Within PBEsol, B20 iron monosilicide is found to have a bulk modulus of 240 GPa. When it is measured, the bulk modulus is 173 GPa (B20, ultrasonic spectroscopy).
Within PBEsol, trigonal GaInAl2O6 in No. 164 is found to have a bulk modulus of 205 GPa.